DFT results

crystal & symmetry & theory & remark & maximum zone-center phonon frequency (no LO-TO splitting) [cm-1] & experiment \\
\hline
Cu$_3$N & P6$_3$22, no. 182 & AM05 & without LO-TO splitting & 535 & Cu3N (cubic anti-ReO3, Pm-3m): highest zone-centre phonon = 629.1 cm⁻¹ (film, FTIR reflectivity and transmissivity) \\